[r2SCAN+rVV10] P4/mmm FePt(001) on Fd-3m LiZn(100): work of separation (WoS) = 3.16 J m-2, shortest nearest-neighbor distance across the interface = 2.54 Å, contact potential difference V_CPD = 1.84 eV
[r2SCAN+U] orthorhombic LuCrO₃: ΔHf = -3.2 eV per atom
[r2SCANh] TiOCl [No. 59]: average volume per atom = 18 Å³ per atom; vs experiment: volume = 17.14 Å³/atom (diffraction)
[r2SCAN meta-GGA] Sm₂O₂S [No. 164]: ab-plane hole mass = 0.92 m_e, hole effective mass along c = 3.8 m_e
[r2SCAN meta-GGA] CsZnF₄ [No. 123]: average volume per atom = 16 Å³ per atom
[HSE06 hybrid DFT] zinc-blende GaAs, interstitial Cl diffusion, 1- charge state (remark: not checked against measurements): 3D migration barrier = 0.89 eV
[r2SCAN+rVV10] Y4Te5Se [C2/m]: ΔHf = -1.7 eV per atom
[HSE12s] RhCu₅, thin film exposing the (010) face, thickness ~7 Å, Ag replacing the outermost Cu atoms: calculated band-gap energy = 0.0 eV